First-principles data

Cu3GeO2(PO4)2 (space group P21/m)
functional: r²SCAN
electron mass (along b): 8.3 m_e
electron mass (at 18° from the normal to the ab plane): 16 m_e
electron mass (at 18° from a): 49 m_e

Na2O2 (space group No. 189)
functional: B3LYP
lattice constant a: 6.209 Å
lattice constant c: 4.482 Å
measured: a = 6.208, c = 4.46 Å (diffraction)

rhombohedral InGaZnO4(11-20)/chalcopyrite-type CuPN2(100) junction
functional: r²SCAN+rVV10 with HSE06 band edges
valence offset (film less substrate): -1.65 eV
conduction offset (film less substrate): -1.96 eV

ScY5As6 (space group No. 12)
functional: r²SCAN
interband ε2 (0.5 eV): 1.2
interband ε2 (0.75 eV): 0.20
interband ε2 (1 eV): 4.4
interband ε2 (1.25 eV): 11
interband ε2 (1.5 eV): 14
interband ε2 (2 eV): 11

GdRbS2 (space group No. 166)
functional: r²SCAN+rVV10 shifted to the HSE06 gap
refractive index at long wavelengths: 2.17
electronic permittivity: 4.71
refractive index at 589 nm: 2.28
birefringence at long wavelengths: 0.099
birefringence at 589 nm: 0.128
Abbe number: 14

Y3MgSr3S8 (space group No. 166), neutral Sr vacancy, 30-atom cell
functional: r²SCAN+D3(BJ)-ATM
density of states within about 0.4 eV of the Fermi level: 0.000 states/eV per atom

Sr4Fe3WO12 (space group P4/mmm)
functional: r²SCAN+U
magnetisation: 0.19 T

Ga2BeTe4 (space group No. 82)
functional: r²SCAN+rVV10
shear modulus: 27 GPa
Young's modulus: 66 GPa

InNi2Ti2 (space group No. 136)
functional: r²SCAN
field gradient Vzz (Ni): -2.92 ×10²¹ V/m²
field gradient's asymmetry (Ni): 0.39
quadrupole coupling size (Ni): 11.5 MHz
highest NQR line (Ni): 5.87 MHz
field gradient Vzz (In): 12.1 ×10²¹ V/m²
field gradient's asymmetry (In): 0.00

Zr2ScN3 (space group No. 164)
functional: r²SCAN
resistivity times mean free path along worst axis: 14.5 ×10⁻¹⁶ Ω m²

Cu2PbO3 (space group No. 65), on the lattice of BaCu2O3
functional: GGA-PBEsol
computed band gap: 0.00 eV

RhYGe2 (space group No. 71), neutral Rh vacancy, Rh-rich
functional: r²SCAN
formation energy: 2.56 eV

Sr2PtZn (space group P4/mmm)
functional: r²SCAN
resistivity from phonons at 300 K (in the basal plane): 23.35 μΩ cm
resistivity from phonons at 300 K (along c): 18.55 μΩ cm
electron-phonon coupling constant λ: 0.437
electrons' mean free path at 300 K: 7.353 nm

Al6SrBa4 (space group No. 187)
functional: r²SCAN
formation energy: -0.27 eV/atom

VHg3Te2F6 (space group No. 12)
functional: r²SCAN+U
energy above hull: 0.0 meV/atom
density: 6.91 g/cm³
formation energy with spin-orbit coupling: -1.835 eV/atom

AlLu3O6 (space group No. 36)
functional: r²SCAN
electronic permittivity: 3.78
ionic permittivity: 9.42
refractive index: 1.94
birefringence: 0.020
reflectance below the gap: 0.103
electronic polarisability: 14.1 Å³ per formula unit